formula & symmetry & case & theory & remark & result & experiment \\
\hline
W$_{3}$Ir & Pm-3n & - & HSE06 & - & computed band gap 0.0 eV & W3Ir (phase not stated): band gap = 0 eV (a metal, no gap) \\
CaYAl6 & Pmm2 & - & r2SCAN & - & mean Bader basin volume (Ca) 14.1 Å³; mean Bader basin volume (Y) 17.4 Å³; mean Bader basin volume (Al) 21.8 Å³ & - \\
anorpiment (As2S3) & P-1 & - & r2SCAN+rVV10 & - & hole mass (at 24° from the normal to the ab plane) 0.78 m_e; hole mass (at 13° from the normal to the ac plane) 1.5 m_e; hole mass (at 16° from a) 3.1 m_e & - \\
RbGaPo$_{2}$ & I4/mcm & - & r2SCAN+rVV10 shifted to the HSE06 gap & - & refractive index at 589 nm (across c) 3.58; refractive index at 589 nm (along c) 3.94 & - \\
K3SbS4 & Cmc21 & - & vdW-DF-cx & without LO-TO splitting & top optical phonon 360 cm-1 & highest zone-centre phonon = 390 cm⁻¹ (powder, Raman) \\
HfZr$_{2}$Se$_{6}$ & P-3m1 & calculated at 300 K & r2SCAN+rVV10 & - & median speed (heat carriers along the best direction) 2.1 km/s; median lifetime (heat carriers along the best direction) 15 ps & - \\
Ga$_{4}$N$_{3}$As & P3m1 & under biaxial strain of -1.5% in the (10-10) plane & PBEsol & doubtful & energy relative to the unstrained cell 4.405 meV/atom & - \\
Ba$_{4}$Ti$_{11}$O$_{26}$ & P1 & - & r2SCAN & - & mean Bader basin volume (Ba) 23.7 Å³; mean Bader basin volume (Ti) 7.0 Å³; mean Bader basin volume (O) 13.9 Å³ & - \\
BaCuAg2In & I4mm & +3% uniaxial strain along [001] & r2SCAN & - & mean transverse strain -1.166 % & - \\
Ba$_{4}$MgSn$_{3}$O$_{12}$ & Im-3m & - & r2SCAN & - & log moment slope with log volume 0.25; hydrostatic bulk modulus 131 GPa & - \\
arsenopyrite (FeAsS) & - & (001)-oriented surface, outermost layer As, subsurface S, from the bulk band edges & HSE06 & - & surface ionization energy 5.5 eV & - \\
La$_{21}$Mn$_{8}$C$_{12}$Bi$_{7}$ & Fm-3m & - & r2SCAN & - & net moment 0.0 μB/atom & - \\
zinc blende InP & F-43m & tungsten on the indium site & DD-RSH-CAM & - & zero phonon line (hole capture at charge 0) 1.26 eV; relaxation energy (hole capture at charge 0) 0.13 eV; mean phonon energy (hole capture at charge 0) 23 meV; lower bound on the Huang Rhys factor (hole capture at charge 0) 5.6; classical barrier to nonradiative capture (hole capture at charge 0) 2.49 eV; emission peak if radiative (hole capture at charge 0) 1.13 eV & - \\
CaCu$_{3}$S$_{3}$ & R-3 & - & r2SCAN & - & permittivity at 633 nm (ε1) 4.7; permittivity at 633 nm (ε2) 0.98 & - \\
Na$_{3}$LuCl$_{6}$ & R3 & - & HSE06 & without LO-TO splitting & top optical phonon 266 cm-1 & - \\
LaTaO$_{4}$ & I4$_{1}$/a & (101)-oriented surface, 14.6 Å thick layer & PBEsol & - & surface electron affinity 1.1 eV & - \\
D03 Fe3Ga & Fm-3m & - & PBEsol & - & net moment 1.5 μB/atom & - \\
InGa2AlO6 & Pna21 & - & r2SCAN & - & volume 11 Å³/atom & - \\
Cs$_{2}$NaAuO & P4/mmm & - & PBEsol & without LO-TO splitting & top optical phonon 424 cm-1 & - \\
Hf2NbC3 & P63mc & (10-10) surface & r2SCAN & - & surface energy 2.2 J/m2 & - \\
TaNb$_{12}$Al$_{3}$ & Pmmm & - & r2SCAN & - & plasma frequency 2.95 eV; rms Fermi velocity 2.33 ×10⁵ m/s; resistivity times mean free path 14.4 ×10⁻¹⁶ Ω m²; lowest plasma frequency 2.86 eV; highest plasma frequency 3.08 eV; resistivity times mean free path along best axis 13.3 ×10⁻¹⁶ Ω m² & - \\
orthorhombic ZnGeN$_{2}$(100) covered by orthorhombic MgGeN$_{2}$(100), coincidence cell 2 & - & - & r2SCAN+rVV10 with HSE06 band edges & - & valence offset (film less substrate) -0.372 eV; conduction offset (film less substrate) 0.530 eV & - \\
orthorhombic Hf$_{3}$AlN(001)/hexagonal GaN(0001)B stack, coincidence cell 4 & - & - & r2SCAN+rVV10 & - & shortest distance across 2.09 Å; interface dipole -1.43 eV & - \\
SrIn$_{4}$Ga & Cmcm & - & r2SCAN & - & permittivity at 633 nm (ε1) -19; permittivity at 633 nm (ε2) 25 & - \\
Si$_{40}$N$_{40}$O$_{20}$ glass (at.%) & - & hafnium on the silicon site & HSE06 & this method failed its lab check in oxides; a learned potential made the glass & standard deviation over sites of the transition level above valence band (0/-1) 0.68 eV & - \\
USi3 & Pm-3m & +1% biaxial strain in the (001) plane & OFR2 & - & computed band gap 0.0 eV & unstrained USi3 (cubic, Pm-3m): band gap = 0 eV (metallic, no gap) \\
MgPdRh2O6 & Cmmm & - & r2SCAN & - & states at the Fermi level per eV per atom of its element (Pd 4d) 0.47; states at the Fermi level per eV per atom of its element (Rh 4d) 0.97; states at the Fermi level per eV per atom of its element (O 2p) 0.24 & - \\
1L-MoS$_{2}$ supported on Ir(110) & - & - & r2SCAN+rVV10 with HSE06 band edges & this method failed a lab check: a barrier's change between two contacts, against spectra & electron barrier 0.899 eV; hole barrier 1.178 eV & - \\
cubic CoSi(100)/orthorhombic BaCl$_{2}$(100) stack & - & - & r2SCAN+rVV10 & this method failed a lab check: work of separation & work of separation 0.668 J/m² & - \\
Rh$_{2}$Pd$_{3}$Pt$_{3}$ & Immm & - & r2SCAN & - & resistivity times mean free path along worst axis 8.83 ×10⁻¹⁶ Ω m²; spin polarisation of current -1 % & - \\
UTiF7 & P21 & - & r2SCAN+U & - & magnetisation 0.25 T & - \\
CaAg6Ge2 & P-3m1 & - & r2SCAN+rVV10 & - & shear modulus 25 GPa; Young's modulus 67 GPa & - \\